Computed values

With r2SCAN, we obtain for Mg on La's site in amorphous La2O3 (mean over sites, Fermi level at the valence band's top, against hcp Mg and double hcp La) (remark: the same calculation in HSE06 failed its lab check; a learned potential made the glass) a formation energy for q = 0 of 4.56 eV and a formation energy for q = -1 of 4.77 eV.
Calculations on CoCu2BaSe4 [Ama2, #40] (temperature: 300 K) with r2SCAN yield a cubic anharmonic force as a percentage of the harmonic force at classical thermal displacements of 26, a four-phonon share of heat-carrying phonon scattering in per cent of 8 and a percentage of lattice thermal conductivity from wave-like tunnelling of 11.
Calculations on CsC6 [P6_3/mmc, #194] with r2SCAN yield a V/N of 13.6 Å³/atom.
With r2SCAN+rVV10, we obtain for C10H8N4S [P3_221, #154] a n(C 2p) per atom summed over filled states of 2.7, an occupied C 2p band centre relative to the VBM of -4.67 eV, a n(H 1s) per atom summed over filled states of 0.7, an occupied H 1s band centre relative to the VBM of -6.37 eV, a n(N 2p) per atom summed over filled states of 3.4 and an occupied N 2p band centre relative to the VBM of -4.42 eV.
With r2SCAN, we obtain for Pd3Hf5 [P4/mmm, #123] (remark: metallic, and in good metals electrons carry most of the heat) a Pugh's ductility index (B/G) of 2.76, a longitudinal sound velocity v_L of 3.99 km s⁻¹, a shear sound velocity of 1.97 km s⁻¹, a mean sound speed of 2.21 km s⁻¹, a Debye characteristic temperature of 246 K and a minimum lattice thermal conductivity of 0.62 W m-1 K-1.
Calculations on amorphous (HfO2)0.889(Sc2O3)0.078(Y2O3)0.033 with r2SCAN+rVV10 (remark: a learned potential made the glass) yield a mass density (ρ) of 8.563 g/cm^3, an elastic modulus of 142.389 GPa, an average coordination number of the cations of 6.372, an average distance between bonded atoms of 2.121 Å and an E_form of -3.749 eV atom⁻¹.
With r2SCAN+D3(BJ)-ATM, we obtain for LaLuCu2O2Se2 [P4mm] (on the lattice of LaLuCu2O2Te2) (remark: without LO-TO splitting) a top zone-centre optical mode of 453 cm⁻¹.
With PBEsol, we obtain for Ca7Sb3N2 [I4/mmm, #139] a net magnetization of 0.00 μB per atom.
Calculations on PdCdK2O4 [P2/m, #10] with r2SCAN yield an E_hull of 25 meV/atom, a cohesive energy of the solid of 3.42 eV atom⁻¹ and a calculated density of 5.36 g/cm^3.
With r2SCAN, we obtain for Ga5Y4Ge2 [P2/m, #10] a CIE 1976 lightness of 75, an a* coordinate in CIELAB color space of 2, a color parameter b* of -2 and a C* (CIELAB color) of 3.
Calculations on IrRh2 [P-3m1, #164] with r2SCAN yield a plasma frequency of 9.46 eV, a root mean square (RMS) electron velocity on the Fermi surface of 6.74 ×10⁵ m/s, a λ × ρ_0 of 3.89 ×10⁻¹⁶ Ω m², a ħω_p,min of 8.95 eV, a maximum plasma energy ħω_p of 9.70 eV and a resistivity scaling figure of merit ρλ for the best axis of 3.62 ×10⁻¹⁶ Ω m².
As measured, undoped LaVO4 (monoclinic monazite, P21/c) has a band gap of 3.5 eV (powder). Calculations on Pt substituting for V in tetragonal LaVO4 [I41/amd] (25% Pt) with HSE06 yield a calculated widest DOS gap near the Fermi level E_F of 1.496 eV, a calculated highest occupied to lowest unoccupied eigenvalue gap of 1.496 eV, a total magnetization of the cell of 1 Bohr magnetons and a maximum site-projected spin moment of 0.345 Bohr magnetons.